DFT results

We ran HSE06 on hexagonal ZnTe (P6$_{3}$mc) and found that its ε$_{inf}$ is 7.20, its refractive index is 2.68, its double refraction is 0.030, its reflectivity below the band gap is 0.209 and its electronic contribution to the polarizability is 9.05 Å³ per formula unit. In experiments on ZnTe (F-43m), the electronic permittivity is 7.28. In experiments on ZnTe (zincblende, F-43m), the refractive index is 2.8 (at 1030 nm).
We ran HSE06 on painite (CaAl$_{9}$ZrO$_{15}$(BO$_{3}$)) and found that its ε$_{inf}$ is 3.18, its refractive index is 1.78, its double refraction is 0.035, its reflectivity below the band gap is 0.079 and its electronic contribution to the polarizability is 28.0 Å³ per formula unit. In experiments on it, the refractive index is 1.787 (painite, at 589 nm, along c) and the size of the birefringence is 0.029 (painite, single crystal, at 589 nm).
When Li$_{10}$B$_{14}$O$_{25}$Cl$_{2}$ (F23) is calculated with HSE06, the ε$_{inf}$ is 2.66, the refractive index is 1.63, the double refraction is 0.000, the reflectivity below the band gap is 0.057 and the electronic contribution to the polarizability is 37.6 Å³ per formula unit.
We ran r²SCAN on Ca2PdO4 (Pbam) and found that its ε$_{inf}$ is 5.64, its ionic dielectric constant is 6.62, its refractive index is 2.37, its double refraction is 0.521, its reflectivity below the band gap is 0.166 and its electronic contribution to the polarizability is 12.6 Å³ per formula unit.
When C$_{2}$H$_{9}$Ag$_{2}$N$_{2}$S$_{3}$Sb (Pc) is calculated with r²SCAN and r²SCAN+rVV10, the ε$_{inf}$ is 4.79, the ionic dielectric constant is 3.00, the refractive index is 2.19, the double refraction is 0.348, the reflectivity below the band gap is 0.139 and the electronic contribution to the polarizability is 31.2 Å³ per formula unit.
We ran HSE06 on CaMg$_{2}$Sb$_{2}$ (P$\bar{3}$m1) and found that its ε$_{inf}$ is 8.92, its refractive index is 2.99, its double refraction is 0.057, its reflectivity below the band gap is 0.248 and its electronic contribution to the polarizability is 24.4 Å³ per formula unit.
We ran r²SCAN on Ga$_{2}$TiO$_{5}$ (Pnma) and found that its ε$_{inf}$ is 4.32, its minimum optical phonon frequency at q = 0 is 49 cm^-1 and its highest Γ-point phonon frequency including LO–TO splitting is 803 cm^-1.
We ran r²SCAN and r²SCAN+rVV10 on AuAsTe (Pca2$_{1}$) and found that its ε$_{inf}$ is 19.2, its ionic dielectric constant is 1.03, its refractive index is 4.38, its double refraction is 1.493, its reflectivity below the band gap is 0.395 and its electronic contribution to the polarizability is 16.0 Å³ per formula unit.
We ran r²SCAN on InNb$_{2}$F$_{11}$ (Ibam) (remark: has imaginary modes) and found that its ε$_{inf}$ is 2.53, its refractive index is 1.59, its double refraction is 0.059, its reflectivity below the band gap is 0.052, its electronic contribution to the polarizability is 20.4 Å³ per formula unit and its highest longitudinal-optic (LO) polar mode frequency is 709 cm^-1.
We ran HSE06 on Bi$_{2}$O$_{2}$(SO$_{4}$) (C2/c) and found that its ε$_{inf}$ is 4.61, its refractive index is 2.15, its double refraction is 0.120, its reflectivity below the band gap is 0.133 and its electronic contribution to the polarizability is 15.4 Å³ per formula unit.
We ran r²SCAN on rock-salt LiF and found that its ε$_{inf}$ is 1.99, its ionic dielectric constant is 6.52, its refractive index is 1.41, its double refraction is 0.000, its reflectivity below the band gap is 0.029 and its electronic contribution to the polarizability is 0.94 Å³ per formula unit. In experiments on it, the electronic permittivity is 1.9 (table mostly at 300 K) and the refractive index is 1.39 (average index).
When TaNbO5 (Pnma) is calculated with HSE06, the ε$_{inf}$ is 3.74, the refractive index is 1.93, the double refraction is 0.036, the reflectivity below the band gap is 0.101 and the electronic contribution to the polarizability is 14.3 Å³ per formula unit.
We ran r²SCAN on TaO(AsO$_{4}$) (P4/n) and found that its ε$_{inf}$ is 4.02, its ionic dielectric constant is 10.5, its refractive index is 2.00, its double refraction is 0.030, its reflectivity below the band gap is 0.112 and its electronic contribution to the polarizability is 10.4 Å³ per formula unit.
We ran r²SCAN and HSE06 on CoC2N4H2 (Pnnm) and found that its ε$_{inf}$ is 3.27, its ionic dielectric constant is 2.36, its refractive index is 1.81, its double refraction is 0.356, its reflectivity below the band gap is 0.083 and its electronic contribution to the polarizability is 9.53 Å³ per formula unit.
We ran r²SCAN on NaAg(NO$_{2}$)$_{2}$ (Fdd2) and found that its ε$_{inf}$ is 2.82, its ionic dielectric constant is 3.51, its refractive index is 1.68, its double refraction is 0.325, its reflectivity below the band gap is 0.064 and its electronic contribution to the polarizability is 9.89 Å³ per formula unit.
We ran r²SCAN on BaYCuO$_{3}$ (Cmcm) and found that its ε$_{inf}$ is 4.31, its refractive index is 2.08, its double refraction is 0.097, its reflectivity below the band gap is 0.122, its electronic contribution to the polarizability is 12.8 Å³ per formula unit and its highest longitudinal-optic (LO) polar mode frequency is 720 cm^-1.
We ran HSE06 on SrCaTi$_{2}$Ge$_{2}$O$_{10}$ (P2$_{1}$) and found that its ε$_{inf}$ is 3.92, its refractive index is 1.98, its double refraction is 0.146, its reflectivity below the band gap is 0.108 and its electronic contribution to the polarizability is 23.4 Å³ per formula unit.
When K$_{4}$V$_{2}$O$_{7}$ (C2/m) is calculated with r²SCAN (remark: has imaginary modes), the ε$_{inf}$ is 2.78, the refractive index is 1.67, the double refraction is 0.029, the reflectivity below the band gap is 0.063, the electronic contribution to the polarizability is 20.1 Å³ per formula unit and the highest longitudinal-optic (LO) polar mode frequency is 954 cm^-1.
We ran r²SCAN on Bi$_{2}$Mo$_{2}$O$_{9}$ (P2$_{1}$/c) (on the r2SCAN+rVV10 structure) and found that its ε$_{inf}$ is 5.08.
We ran r²SCAN on K2TiF6 (P-3m1) and found that its ε$_{inf}$ is 2.24, its ionic dielectric constant is 5.55, its refractive index is 1.50, its double refraction is 0.017, its reflectivity below the band gap is 0.040 and its electronic contribution to the polarizability is 9.06 Å³ per formula unit. As measured, K2TiF6 (P-3m1) has a refractive index of 1.475 (at 589 nm).
When MgZrIrIn (F$\bar{4}$3m) is calculated with HSE06, the ε$_{inf}$ is 17.4, the refractive index is 4.17, the double refraction is 0.000, the reflectivity below the band gap is 0.376 and the electronic contribution to the polarizability is 14.5 Å³ per formula unit.
We ran r²SCAN on Dy$_{2}$GeO$_{5}$ (C2/c) and found that its ε$_{inf}$ is 3.51, its ionic dielectric constant is 8.10, its refractive index is 1.87, its double refraction is 0.024, its reflectivity below the band gap is 0.092 and its electronic contribution to the polarizability is 12.2 Å³ per formula unit.
When Sr$_{2}$MgP$_{2}$ (Cmc2$_{1}$) is calculated with r²SCAN and r²SCAN+rVV10, the ε$_{inf}$ is 6.87, the ionic dielectric constant is 6.65, the refractive index is 2.62, the double refraction is 0.054, the reflectivity below the band gap is 0.201 and the electronic contribution to the polarizability is 21.1 Å³ per formula unit.
We ran HSE06 on PbTi3O7 (P21/m) and found that its ε$_{inf}$ is 5.40, its refractive index is 2.32, its double refraction is 0.078, its reflectivity below the band gap is 0.159 and its electronic contribution to the polarizability is 19.0 Å³ per formula unit.
When Cu$_{2}$SiSe$_{3}$ (Cmc2$_{1}$) is calculated with r²SCAN, the ε$_{inf}$ is 9.65, the ionic dielectric constant is 1.75, the refractive index is 3.11, the double refraction is 0.214, the reflectivity below the band gap is 0.263 and the electronic contribution to the polarizability is 22.0 Å³ per formula unit.
When SrPtTeO$_{6}$ (P312) is calculated with r²SCAN, the ε$_{inf}$ is 4.06, the ionic dielectric constant is 4.62, the refractive index is 2.01, the double refraction is 0.393, the reflectivity below the band gap is 0.113 and the electronic contribution to the polarizability is 15.4 Å³ per formula unit.
When Gd(NO$_{3}$)(OH)$_{2}$ (P2$_{1}$) is calculated with r²SCAN+rVV10 and HSE06, the ε$_{inf}$ is 2.95, the ionic dielectric constant is 4.66, the refractive index is 1.72, the double refraction is 0.124, the reflectivity below the band gap is 0.070 and the electronic contribution to the polarizability is 8.28 Å³ per formula unit.
We ran HSE06 on CaInMoF6 (P-31c) and found that its ε$_{inf}$ is 2.45, its refractive index is 1.57, its double refraction is 0.020, its reflectivity below the band gap is 0.049 and its electronic contribution to the polarizability is 13.0 Å³ per formula unit.
We ran r²SCAN and r²SCAN+rVV10 on cubic Na3SbSe4 (I-43m) and found that its ε$_{inf}$ is 5.45, its ionic dielectric constant is 7.52, its refractive index is 2.33, its double refraction is 0.000, its reflectivity below the band gap is 0.160 and its electronic contribution to the polarizability is 29.2 Å³ per formula unit.
When RbTiO(AsO4) (Pna21) is calculated with PBEsol, the ε$_{inf}$ is 3.89.
We ran r²SCAN on ZnIn$_{2}$SnO$_{6}$ (R3) and found that its ε$_{inf}$ is 4.37, its ionic dielectric constant is 8.97, its refractive index is 2.09, its double refraction is 0.051, its reflectivity below the band gap is 0.124 and its electronic contribution to the polarizability is 15.2 Å³ per formula unit.
When YCu$_{3}$(OH)$_{6}$Cl$_{3}$ (P$\bar{3}$m1) is calculated with HSE06, the ε$_{inf}$ is 3.25, the refractive index is 1.80, the double refraction is 0.010, the reflectivity below the band gap is 0.082 and the electronic contribution to the polarizability is 22.7 Å³ per formula unit.